DFT results

rhombohedral KGeF<sub>3</sub> (R3m, No. 160) by r2SCAN+rVV10 => volume 18.2 Å³/atom
Ti9Mo3Si4B2 (P-62m) by r2SCAN meta-GGA => volume 14.3 Å³/atom
LiMgPdSn-type MnFeCoGe by r2SCAN meta-GGA => volume 11.4 Å³/atom
tetragonal BaPr<sub>2</sub>ZnS<sub>5</sub> (I4/mcm, No. 140) by r2SCAN meta-GGA => volume 23.9 Å³/atom [measured: volume 23.47 Å³/atom (diffraction)]